In$_{0.25}$Al$_{0.75}$P/Ge heterojunction, coherently strained to (110)-oriented GaAs
functional: HSE06 + spin-orbit coupling
remark: this method failed a lab check: barrier for electrons
conduction band step from In$_{0.25}$Al$_{0.75}$P to Ge: 0.041 eV

In2GaAlTe4 (C2)
functional: r²SCAN + spin-orbit coupling
remark: The undoped crystal's own electrons and holes change the coefficient by 10 μV/K or more up to 10¹⁹ per cm³ at 600 K and up to 10²⁰ at 900 K, and the second set's often at heavier doping and lower temperature too. Those values, of which some even have their sign reversed, hang on the gap, and on giving electrons and holes the same relaxation time. r2SCAN usually makes a gap too narrow. HSE06 gives these bands a gap of 0.70 eV
thermopower S (undoped, T = 300 K): -357 uV/K
thermopower S (undoped, T = 600 K): -236 uV/K
thermopower S (undoped, T = 900 K): -173 uV/K

Ga$_{6}$MnLa (P4/mmm)
functional: DFT (r2SCAN)
Re ε$_{r}$ at 633 nm wavelength: -2.2
imaginary part of the dielectric function at 633 nm: 27

PuLiRb$_{2}$Cl$_{6}$ (Fm$\bar{3}$m)
functional: r²SCAN+U
magnetization M: 0.50 Bohr magnetons per atom

cesium hexachlorogermanate (Cs$_{2}$GeCl$_{6}$) (Fm$\bar{3}$m), V$_{Cl}$
functional: r²SCAN+rVV10 with HSE06 band edges
free-to-bound emission linewidth at 300 K (hole capture in charge state 0): 0.63 eV

P63/mcm Mn5Ge3(0001) on R-3m Bi2Se3(0001)
functional: r²SCAN+rVV10
remark: this method failed a lab check: work of separation
work per unit area to separate the interface into two free surfaces: 1.33 J/m2

In$_{4}$Sb$_{3}$As(100) surface (P$\bar{4}$3m), top layer a half-occupied layer of SbAs, then 2 In
functional: r²SCAN+rVV10
E$_{surf}$: 0.73 J/m2

BeGeN2 (Pna21), at 600 K
functional: DFT (r2SCAN)
a-axis κ$_{ph}$ within one 100 nm crystallite: 13 W/(m·K)
lattice contribution to the thermal conductivity along b within one grain of size 100 nm: 13 W/(m·K)
c-axis κ$_{ph}$ within one 100 nm crystallite: 14 W/(m·K)

cubic lanthana
functional: DFT (r2SCAN)
K$_{0}$: 119 GPa
experimental value: La2O3 (P-3m1): bulk modulus 113 GPa (powder, high-pressure equation of state)

ClSe$_{2}$U (Cmcm, orthorhombic)
functional: r²SCAN+rVV10
formation energy from the elements: -1.47 eV per atom

MoTiRb$_{2}$N$_{4}$ (I$\bar{4}$)
functional: r²SCAN shifted to the HSE06 gap
theoretical absorption onset relative to the band gap: 0.13 eV
direct absorption onset at α = 10 μm⁻¹: 2.73 eV
direct optical absorption coefficient α at λ = 589 nm: 0.00 per μm
ideal PCE at 0.5 μm absorber thickness (direct transitions only): 12.2 %

Sn$_{2}$In$_{2}$LaBa (P$\bar{3}$m1)
functional: DFT (r2SCAN)
Ba 5p orbital occupancy per atom: 5.9
occupied Ba 5p band center relative to the Fermi level: -13.86 eV
La 5d orbital occupancy per atom: 2.1
occupied La 5d band center relative to the Fermi level: -1.97 eV
La 4f orbital occupancy per atom: 0.1
occupied La 4f band center relative to the Fermi level: -1.37 eV

KInTe2 (I-42d)
functional: an independent-particle absorption spectrum (r²SCAN+rVV10, shifted to HSE06's gap)
theoretical optical absorption edge minus bandgap: 0.19 eV

PuPt3 (Pm-3m)
functional: DFT (r2SCAN)
electric field gradient V$_{zz}$ at Pu: 0.00 ×10²¹ V/m²

Co4CuAg (P4/nmm), 2 + 2 superlattice
functional: DFT-PBEsol
DOS within ~0.4 eV of E$_{F}$: 0.925 states/eV per atom
spin polarization around the Fermi energy: -57.30 %
largest atomic spin magnetic moment: 1.585 μB
MCA energy (positive for easy-axis anisotropy): -0.051 meV per atom
MCA energy density (+ easy axis, − easy plane): -0.698 MJ/m³
orbital magnetic moment of the most magnetic element: 0.061 μB

LaMg(110)/Si(110) stack
functional: r²SCAN+rVV10
shortest interatomic distance across the interface: 2.76 angstrom
interface dipole: -1.50 eV

Ag3AsS4 (Pmn21)
functional: MPB, on r²SCAN+rVV10 with the gap of HSE06
lower wavelength bound of a waveguide's anomalous-dispersion regime: 892 nm

Mg2AsN3 (Cmc21), Se substituting for N (next to 1 As), 1 in 24
functional: hybrid DFT (HSE06)
theoretical width of the largest electronic gap close to E$_{F}$: 1.877 eV
theoretical energy of the lowest unoccupied state relative to the highest occupied state: 1.301 eV
net magnetic moment of the simulation cell (spin only): 1 μB
largest atomic spin magnetic moment: 0.285 μB

AgLi$_{3}$Y$_{2}$Ba$_{2}$ (I4mm)
functional: SevenNet-l3i5 (machine-learned potential)
remark: doubtful: it relaxed to a cell whose proportions differ from the given one's by over 8%
aggregate shear-wave velocity V$_{S}$: 1.323 km/s
Debye temperature from elastic constants: 139.1 K

1T-PdS2 (P-3m1)
functional: r²SCAN+rVV10
R(450 nm): 63 %
R(550 nm): 58 %
R(633 nm): 56 %
R(650 nm): 55 %

BaAgAuSiTe4 (C2)
functional: r²SCAN and r²SCAN+rVV10
static dielectric constant: 16.9

Sn$_{3}$La$_{5}$(0001) surface (P6$_{3}$/mcm), top layer a half-occupied layer of La, then La$_{3}$Sn$_{3}$
functional: DFT (r2SCAN)
work function φ: 2.60 eV

Ru$_{4}$VHf$_{5}$(110) surface (P4/mmm), d$_{slab}$ = 9.1 Å
functional: HISS
DOS within ~0.2 eV of E$_{F}$: 0.317 states/eV per atom
spin polarization around the Fermi energy: 0.62 %
largest atomic spin magnetic moment: 2.800 μB

Pm-3m TlCl(110) on P21/c La2SiO5(010)
functional: r²SCAN+rVV10 with HSE06 band edges
valence band step from La$_{2}$SiO$_{5}$ to TlCl: 1.12 eV
conduction band step from La$_{2}$SiO$_{5}$ to TlCl: -2.86 eV